Calculated properties

crystal, symmetry, case, experiment, method, remark, result
CeNiGe2, "Cmcm, No. 63", -, -, DFT-r2SCAN, -, largest spin moment within a sphere 0.88 μB
Ti3CTe, "Cmcm, No. 63", -, -, DFT-r2SCAN, -, "electrons per atom (filled shells, Te 5p) 4.4; band centre from the Fermi level (filled shells, Te 5p) -5.18 eV"
TiAl (101) bonded to Pt2Si (101), -, -, -, r²SCAN+rVV10, -, spacing 2.01 Å
sodium metasilicate (Na2SiO3), "Cmc2_1, No. 36", -, volume = 12.58 Å³/atom (diffraction), DFT-PBEsol, -, volume 12.8 Å³ per atom
C11H14ClNO2, "P2_1, No. 4", -, -, r²SCAN+rVV10, -, elastic constant (C44) 6.8 GPa; elastic constant (C55) 9.0 GPa; elastic constant (C66) 6.6 GPa; elastic constant (C15) 1.6 GPa; elastic constant (C25) 1.5 GPa; elastic constant (C35) 2.0 GPa
film of HoMg (111) on CaAg (010), -, -, -, r²SCAN+rVV10, -, work of separation 1.61 J/m²; shortest distance across 2.78 Å; contact potential 0.04 eV
Sr2YZn4Si4, Immm, -, -, DFT-r2SCAN, -, formation energy -0.48 eV per atom
Pa3NpN7, "Cmcm, No. 63", -, -, DFT-r2SCAN, -, "sizes of spin moments (with spin-orbit coupling, Np) 0.94 μB; net spin moment (with spin-orbit coupling) 0.92 μB per formula unit"
CaLaCoFeO6, "Pc, No. 7", -, -, r²SCAN+U, -, effective density of valence states at 300 K 3.6e+19 per cm³; distance to the next valence band of its spin 0.00 eV; distance to the valence top of the other spin 0.55 eV
CsTbCdSe3, "Cmcm, No. 63", 300 K, -, r²SCAN+rVV10, -, median speed (heat carriers along the best direction) 1.2 km/s; median lifetime (heat carriers along the best direction) 9.3 ps
ZrTa3Pt2Ge4, Cm, -0.5% uniaxial strain along [001], -, DFT-r2SCAN, -, "density of states within about 0.2 eV of the Fermi level 0.350 states/eV per atom; energy relative to the unstrained cell 0.180 meV/atom; uniaxial stress, positive in tension -0.606 GPa"
Mg2Ir3Ge5, "I-43m, No. 217", -, -, DFT-r2SCAN, -, formation energy -0.38 eV per atom
YIrAl5, P4/mmm, 193Ir Mössbauer spectrum, -, DFT-r2SCAN, -, isomer shift against Ir metal (Ir) 0.67 mm/s
CoTiF6, R-3, Ti 2p3/2 core level, -, r²SCAN+U, -, binding energy from the valence band top 459.90 eV
CaY2Te4, "Imma, No. 74", -, -, r²SCAN+rVV10, -, vibrational free energy (50 K) 21 meV/atom; vibrational free energy (100 K) 14 meV/atom; vibrational free energy (200 K) -12 meV/atom; vibrational free energy (298 K) -51 meV/atom; vibrational free energy (600 K) -212 meV/atom; vibrational free energy (1000 K) -487 meV/atom
2MC-Sb5O7I, -, -, "optical gap = 3.3 eV (2MC, single crystal, 298 K, optical absorption edge)", revPBE, it relaxed far from the starting structure, calculated least direct gap 2.59 eV
tetragonal TlInSe2, I4/mcm, -, -, DFT-r2SCAN, -, magnetic moment 0.00 μB per atom
Ca5Ag4, "C2/m, No. 12", -, -, DFT-r2SCAN, -, states at the Fermi level 0.61 per eV per atom
ScHf4N4, I4/m, dilute Fe solute, -, DFT-r2SCAN, -, heat of solution of Fe 1.86 eV; heat of solution of Fe at saturation 2.06 eV; change of volume by one atom of Fe -3.7 Å³
PbGaNpCl6, P-31c, -, -, r²SCAN+U, -, other spins edge below the valence band top 1.04 eV; other spins edge above the conduction band bottom 0.35 eV
Sc2HfPt2, "P4/mbm, No. 127", -, -, DFT-r2SCAN, -, mean Bader charge (Sc) 1.63 e; mean Bader charge (Hf) 0.99 e; mean Bader charge (Pt) -2.12 e
MgHgSe2, "R3m, No. 160", -, -, r²SCAN + spin-orbit coupling, "The undoped crystal's own electrons and holes change the coefficient by 10 μV/K or more up to 10¹⁸ per cm³ at 600 K and up to 10¹⁹ at 900 K, and the second set's often at heavier doping and lower temperature too. Those values, of which some even have their sign reversed, hang on the gap, and on giving electrons and holes the same relaxation time. r2SCAN usually makes a gap too narrow. HSE06 gives these bands a gap of 1.00 eV", undoped Seebeck coefficient (300 K) -741 μV/K; undoped Seebeck coefficient (600 K) -389 μV/K; undoped Seebeck coefficient (900 K) -262 μV/K
montroydite (mercuric oxide), -, 300 K, -, r²SCAN+rVV10, -, median speed (heat carriers along the best direction) 2.1 km/s; median lifetime (heat carriers along the best direction) 3.9 ps
Ba2PbB6O12, R-3, -, -, DFT-r2SCAN, -, hole mass (in the ab plane) 2.0 m_e; hole mass (along c) 7.5 m_e
Sc2CS, I-42d, -, -, RPA@r²SCAN, -, formation energy -1.16 eV per atom
As3PSe6, "Pm, No. 6", -, -, BEEF-vdW, -, bulk modulus 13 GPa
Na4In3GaO8, "R-3m, No. 166", -, -, DFT-r2SCAN, -, electron density of states mass 0.31 m_e; effective density of conduction states at 300 K 4.3e+18 per cm³; distance to the next conduction band 3.68 eV; hole mass 3.7 m_e; hole density of states mass 11 m_e; effective density of valence states at 300 K 9.2e+20 per cm³
LaInPO, "R-3m, No. 166", -, -, DFT-r2SCAN, -, electron mass (in the ab plane) 1.2 m_e; electron mass (along c) 5.9 m_e
2H-SiC, P63mc, +0.8% uniaxial strain along [1-100], "unstrained SiC (cubic, F-43m): smallest direct gap = 6.0 eV (300 K)", GFN1-xTB (tight binding), -, calculated smallest direct gap 4.204 eV
Ca2Ni2O5, P4/mmm, +3.6% biaxial strain in the (110) plane, -, PBEsol+DMFT, -, largest lasting moment of a d shell in the paramagnet 0.563 μB; largest instantaneous moment of a d shell 1.368 μB
ThGeS, I4/mmm, holes, -, r²SCAN + spin-orbit coupling, "The undoped crystal's own electrons and holes change the coefficient by 10 μV/K or more up to 10²¹ per cm³ at 300 K, up to 10²¹ at 600 K and up to 10²¹ at 900 K, and the second set's often at heavier doping and lower temperature too. Those values hang on the overlap, and on giving electrons and holes the same relaxation time. r2SCAN can close a real gap. HSE06 gives these bands no gap", Seebeck coefficient at 600 K (doping 1e+19 per cm³) 53 μV/K; Seebeck coefficient at 600 K (doping 1e+20 per cm³) 50 μV/K
HoD3-type samarium trihydride, -, negative charge carriers (e⁻), -, r²SCAN + spin-orbit coupling, "The undoped crystal's own electrons and holes change the coefficient by 10 μV/K or more up to 10¹⁸ per cm³ at 300 K, up to 10¹⁹ at 600 K and up to 10¹⁹ at 900 K, and the second set's often at heavier doping and lower temperature too. Those values, of which some even have their sign reversed, hang on the gap, and on giving electrons and holes the same relaxation time. r2SCAN usually makes a gap too narrow. In the DFT code and without spin-orbit coupling, HSE06 gives these bands a gap of 0.43 eV", highest power factor over relaxation time (300 K) 2.8 ×10¹⁰ W/(m K² s); highest power factor over relaxation time (600 K) 7.8 ×10¹⁰ W/(m K² s); highest power factor over relaxation time (900 K) 14 ×10¹⁰ W/(m K² s)